Computed values

PbMoO4 in I41/amd; DFT (r2SCAN); volume: 17 Å³ per atom; vs lab value: PbMoO4 (I41/a): volume 14.90 Å³/atom (diffraction)
TlCrCl3 in C2/c, double counting: following, kelvin: 600; PBEsol+DMFT at 600 K; magnetic ions' share of the states at the poorer edge of the gap by DMFT, taken as 0 if there is no gap or a wide band sets it: 72 %
BiInTe2 in R-3m; r2SCAN+rVV10; density: 7.33 g/cm³; energy above competing phases: 44 meV/atom; cohesive energy: 2.84 eV/atom; states at Fermi level: 0.03 per eV per atom
Ni3Be2Si4 in P-3m1; DFT (r2SCAN); least plasma energy over polarisations: 6.53 eV; share of sunlight that a flat surface absorbs: 28 %; plasmonic quality −ε1/ε2 at 633 nm: 2.55; reflectance at 633 nm: 79 %; transmittance of daylight through a film 10 nm thick: 65 %; contrast of the reflectance between polarisations at 633 nm: 3 points
B2 MgAg in Pm-3m; DFT (r2SCAN); volume: 18 Å³ per atom; vs lab value: volume 17.64 Å³/atom (diffraction)
Ag3Bi2Te3I3 in P31m; hybrid DFT (HSE06); calculated band gap: 1.9 eV
rutile GeO2 in P42/mnm; r2SCAN+rVV10; density: 6.26 g/cm³; energy above competing phases: -525 meV/atom; cohesive energy: 5.16 eV/atom; vs lab value: density 6.239 g/cm³ (α, tetragonal, 293 K), cohesive energy 4.9919 eV per atom (tetragonal, 0 K)
Ga2SeS in R3m, 2D sheet, 2 ML; PBE+D3(BJ); cleavage energy: 0.3 J/m²
CdSb2O6 in P-31m, in the PbSb2O6 lattice; DFT (PBEsol); electron effective mass: 0.21 electron masses
BeCoO2 in I-42d; DFT (r2SCAN); density: 4.68 g/cm³; energy above competing phases: 91 meV/atom; cohesive energy: 5.55 eV/atom
WRe in Pm-3m; DFT (r2SCAN) (remark: without LO-TO splitting); highest zone-center phonon: 87 cm⁻¹
Sb2TeSe2 in R3m; r2SCAN+D4; density: 6.01 g/cm³; energy above competing phases: 12 meV/atom
Li2CuSi in F-43m; PBEsol with the coupling to phonons; Sommerfeld coefficient γ: 3.09 mJ/(mol K²)
LiSm(CO3)2 in R-3; DFT (r2SCAN) (remark: 4f moments left out); magnetic moment: 0.0 μB per atom
ZnPt in Pm-3m; DFT (PBE); formation energy: -0.5 eV per atom
Th2SnPo in P-6m2; DFT (r2SCAN); formation energy: -0.7 eV per atom